Simulation summary

monoclinic PdAgAuSe (C2/m), superlattice with a 2 + 2 repeat by DFT (r2SCAN) => density of states within about 0.4 eV of the Fermi energy 0.258 states/eV per atom
monoclinic Hf2ZrSnS7Te (Cm), superlattice with a 1 + 1 repeat by r2SCAN+D3(BJ) => density of states within about 0.4 eV of the Fermi energy 0.101 states/eV per atom
Co2Si (Pnma) by hybrid DFT (HSE06) => density of states within about 0.4 eV of the Fermi energy 0.326 states/eV per atom, spin polarization around the Fermi energy -27.11 %, highest spin moment of any atom 1.403 Bohr magnetons
RuTlOCl4, 2D sheet by DFT (PBEsol) => density of states within about 0.4 eV of the Fermi energy 0.434 states/eV per atom
orthorhombic CrAs2 (chromium diarsenide) (Pnnm), udud magnetic order by TM => density of states within about 0.4 eV of the Fermi energy 0.411 states/eV per atom, highest spin moment of any atom 1.811 Bohr magnetons, total energy with respect to the solution started from parallel spins 67.74 meV per Cr atom
trigonal CaMg2Hf9O3 (P-3m1) by DFT-LDA => density of states within about 0.4 eV of the Fermi energy 0.748 states/eV per atom
HfTi2N4 (Cmcm), neutral He interstitial, 42-atom cell by r2SCAN+SOC => density of states within about 0.4 eV of the Fermi energy 0.073 states/eV per atom
monoclinic Cu4In (C2/c), Mg_In, site fraction 1/6 by DFT (PBEsol) => density of states within about 0.4 eV of the Fermi energy 0.296 states/eV per atom
trigonal Ba3FeSn2O9 (P-3m1), under an applied pressure of 10 GPa by AM05 => density of states within about 0.4 eV of the Fermi energy 0.223 states/eV per atom, spin polarization around the Fermi energy -22.79 %, highest spin moment of any atom 3.114 Bohr magnetons
tetragonal Hf4CN (I4_1md) by r2SCAN+rVV10 => density of states within about 0.4 eV of the Fermi energy 0.427 states/eV per atom
orthorhombic La2Pd4Ga3Si (C222), neutral V_Pd (site 3 of 3), 30 atoms/cell by r2SCAN+rVV10 => density of states within about 0.4 eV of the Fermi energy 0.585 states/eV per atom
triclinic Hf3Ta2S2Se8 (P1), Br_Se (site 1 of 8), site fraction 1/16 by DFT (r2SCAN) => density of states within about 0.4 eV of the Fermi energy 0.229 states/eV per atom
tetragonal ScCoAl5 (P4/mmm) by rev-vdW-DF2 => density of states within about 0.4 eV of the Fermi energy 0.336 states/eV per atom
6R-tantalum diselenide (R3m), I_Se (site 3 of 4), site fraction 1/16 by rev-vdW-DF2 => density of states within about 0.4 eV of the Fermi energy 0.463 states/eV per atom
orthorhombic CsIn3 (F222), Sn_In (6-fold site), site fraction 1/18 by DFT (PBEsol) => density of states within about 0.4 eV of the Fermi energy 0.332 states/eV per atom
cubic Ti3NbAl12 (Im-3m) by LAK => density of states within about 0.4 eV of the Fermi energy 0.526 states/eV per atom
Ti3Cu4 (I4/mmm) by hybrid DFT (HSE06) => density of states within about 0.4 eV of the Fermi energy 0.314 states/eV per atom, spin polarization around the Fermi energy -5.75 %, highest spin moment of any atom 0.530 Bohr magnetons; vs observed: ordered moment = 0.17 μB (single crystal, for Ti, 5 K, single-crystal neutron diffraction)
monoclinic Zr4VWN6 (C2/m) by hybrid DFT (HSE06) (remark: not the ground state) => density of states within about 0.4 eV of the Fermi energy 0.119 states/eV per atom, spin polarization around the Fermi energy 2.88 %, highest spin moment of any atom 2.158 Bohr magnetons
cubic HfPtNiZn (F-43m), neutral Zn_Pt, 32 atoms/cell by DFT (r2SCAN) => density of states within about 0.4 eV of the Fermi energy 0.533 states/eV per atom
monoclinic CoNiAlSi2 (P2/c), superlattice with a 2 + 2 repeat by hybrid DFT (HSE06) => density of states within about 0.4 eV of the Fermi energy 0.153 states/eV per atom
rhombohedral CoAg3Al3 (R3m), neutral V_Al (site 3 of 3), 28 atoms/cell by DFT (r2SCAN) => density of states within about 0.4 eV of the Fermi energy 0.368 states/eV per atom, spin polarization around the Fermi energy -13.50 %, net μ_spin per cell 6.814 Bohr magnetons, highest spin moment of any atom 1.755 Bohr magnetons
orthorhombic Mn2Co3Si (Cmmm), ε_biax = +3% in the (001) plane by DFT (PBEsol) => density of states within about 0.4 eV of the Fermi energy 0.650 states/eV per atom, spin polarization around the Fermi energy 60.19 %, highest spin moment of any atom 2.942 Bohr magnetons, ΔE vs. the undeformed cell 18.90 meV per atom, mean in-plane normal stress in the tension-positive convention 9.018 GPa
orthorhombic TiNbMoCu (Pmmm), ε_biax = +1% in the (001) plane by vdW-DF2 => density of states within about 0.4 eV of the Fermi energy 0.974 states/eV per atom, ΔE vs. the undeformed cell 1.941 meV per atom, mean in-plane normal stress in the tension-positive convention 1.976 GPa
cubic MnRhCoAl (F-43m) by DFT (PBEsol) => density of states within about 0.4 eV of the Fermi energy 0.621 states/eV per atom, spin polarization around the Fermi energy 72.54 %, highest spin moment of any atom 2.985 Bohr magnetons, MAE (positive for easy axis) 0.000 meV per atom, uniaxial magnetocrystalline anisotropy constant Ku (positive for easy axis) 0.000 MJ/m³, element-resolved orbital moment for the most magnetic element 0.025 Bohr magnetons